Simulation summary

PET-OMAD-S (machine-learned potential) gives RbInTe2 in I4/mcm a bulk modulus B_0 of 14 GPa.
r²SCAN gives a sheet of FeI2 (two layers, parallel, I over I) a near-Fermi-level density of states (DOS, window half-width ≈ 0.2 eV) of 0.890 states/eV per atom, a spin polarisation in the vicinity of the Fermi level of -100 % and a highest spin magnetic moment among all atomic sites of 3.504 Bohr magnetons.
Experimentally, Li5TiN3 (cubic, Ia-3) has a density of 2.3 g/cm³. r²SCAN predicts that Li5TiN3 in I-4m2 has a crystal density of 2.33 g/cm3 and a crystal binding energy relative to isolated atoms of 3.81 eV atom⁻¹.
PBEsol+DMFT at 600 K with a fixed double counting, paramagnetic predicts that Ni₄PdPt in No. 12 (double counting: fixed, kelvin: 600) has a gap in the paramagnetic DMFT spectral function of 0.0 eV, a mass enhancement m*/m from DFT+DMFT of 2.0, a DMFT Sommerfeld coefficient per mole of formula units of 71.1 mJ/(mol K²), a largest long-lived local moment along one axis in paramagnetic DMFT of 0.4 Bohr magnetons and a maximum root-mean-square z component of the instantaneous local moment in DMFT of 1.06 Bohr magnetons.
r2SCAN+rVV10 gives SrBrCl in No. 129 (treated as non-magnetic) a ΔH_f of -2.65 eV atom⁻¹.
r2SCAN, from the optical spectrum predicts that PtZnSn in No. 216 (wavelength: 633, thickness: 10) has a conduction-electron plasma energy of 8.10 eV.
GGA-PBE predicts that NaNO₂ in No. 44 (sheared by +2.25% between the [010] and [100] axes) has a strain energy E_s of 0.281 meV/atom and a shear stress τ of 0.222 GPa.
r2SCAN+rVV10 predicts that LiSrBi in No. 216 has a shear modulus of 8.3 GPa and an E-modulus of 22.6 GPa.
GGA-PBE gives Mo6AlGe in Pm-3 a crystal density of 9.17 g/cm3, an energy above the convex hull of competing phases of -13 meV/atom, a crystal binding energy relative to isolated atoms of 5.83 eV atom⁻¹ and a DOS at E_F of 0.53 per eV per atom.
GGA-PBE predicts that Sn₂GeSi₅C₄ in No. 6 has a cell volume per atom of 15.2 Å3/atom.
r²SCAN gives TiSiC₂ in No. 160 (at the lattice parameters of GeSiC₂) (remark: doubtful: the gap is so narrow that the bands may be crossed or inverted) a theoretical lowest direct bandgap of 0.411 eV.
GGA-PBE gives Pr₂Co₃Si₅ in No. 72 (remark: 4f moments left out) a max. atomic moment of 0.46 Bohr magnetons, a magnetization of 0.04 T, a magnitude of the spin polarization at the Fermi level of 1 % and a lowest energy among non-FM spin configurations, referenced to FM of 2 meV per magnetic atom.
PBEsol on HSE06 bands + SOC predicts that antifluorite Li₂Se in No. 225 has a directionally averaged electron mobility at room temperature of 118.0 cm²/(V s), an electron mobility parallel to the applied stress at room temperature of 118.0 cm²/(V s), a mean electron mobility transverse to the applied stress at room temperature of 118.0 cm²/(V s), a hole mobility μ_h at room temperature (averaged over directions) of 29.01 cm²/(V s), a μ_h along the stress axis at room temperature of 29.01 cm²/(V s) and a mean transverse hole mobility μ_h (⊥ loading axis, T = 300 K) of 29.01 cm²/(V s).
PET-MAD-S 1.6+D3(BJ) (machine-learned potential) gives a two-dimensional (2D) nanosheet of CdF₂ (2L, θ = 180°, F atop Cd) a bilayer E_bind per unit area of 0.411 J/m2.
GGA-PBEsol gives antifluorite Rb₂Se in No. 225 (-2.25% isotropic strain within the (001) plane) a lowest optical-branch frequency at the BZ center (negative for an imaginary mode) of 77.95 cm-1, an orientation-averaged phonon thermal conductivity at room temperature of 2.341 W m⁻¹ K⁻¹, a lattice thermal conductivity κ_⊥ (normal to c) at room temperature of 2.247 W m⁻¹ K⁻¹, a c-axis lattice thermal conductivity at room temperature of 2.529 W m⁻¹ K⁻¹ and an average lattice thermal conductivity of the isotopically pure crystal at room temperature of 2.355 W m⁻¹ K⁻¹.
In the lab, YbBr2 (Pnnm) shows a volume of 33.46 Å³/atom (diffraction). r2SCAN+rVV10 gives YbBr₂ in No. 60 a cell volume per atom of 31.7 Å3/atom.
In experiments on HfNiSn (half-Heusler, F-43m), the band gap is 0.22 eV (approximate, undoped). GW (G0W0@PBE) predicts that half-Heusler HfNiSn in No. 216 (+1.2% isotropic strain within the (001) plane) has a theoretical band gap of 0.85 eV.
r²SCAN gives B2 CaCd an elastic tensor component C44 of 32.28 GPa, a direction-averaged Drude plasma frequency of 6.484 eV, a direction-averaged ρλ of 10.57 10⁻¹⁶ Ω m², a Hill-averaged Poisson ratio of 0.247, a longitudinal acoustic velocity (polycrystalline average) of 3.716 km/s and a v_t (polycrystal) of 2.154 km/s.
r²SCAN gives Mn3SeS2 in Cmc21 a cell volume per atom of 22.5 Å3/atom.
r²SCAN gives TaMn4Co10Ge5 in I4/m a crystal density of 9.48 g/cm3, an energy above the convex hull of competing phases of 12 meV/atom, a crystal binding energy relative to isolated atoms of 4.65 eV atom⁻¹ and a DOS at E_F of 0.24 per eV per atom.
HSE gives NaCaYF6 in P3 a theoretical minimum direct energy gap of 9.82 eV, a crystal density of 3.99 g/cm3 and an energy above the convex hull of competing phases of 0 meV/atom.
HSE predicts that Th₂SbON in No. 67 has a magnetic moment of 0.00 Bohr magnetons per atom.
r²SCAN predicts that α-Sn in No. 227 (+1.5% isotropic strain within the (110) plane) has a near-Fermi-level density of states (DOS, window half-width ≈ 0.2 eV) of 0.042 states/eV per atom, a strain energy E_s of 4.274 meV/atom and an average in-plane stress (σ_xx + σ_yy)/2 (tensile > 0) of 1.250 GPa.
VASP (HSE06 on PBE+U geometries) predicts that the C defect in Ga₁₇In₁₉N₃₆ (layer thickness 20 nm) has a trap energy measured from the top of the valence band of 0.9073 eV, an activation energy for electron capture of 0.0847 eV and a log10 of the Shockley–Read–Hall lifetime of -8.97 s.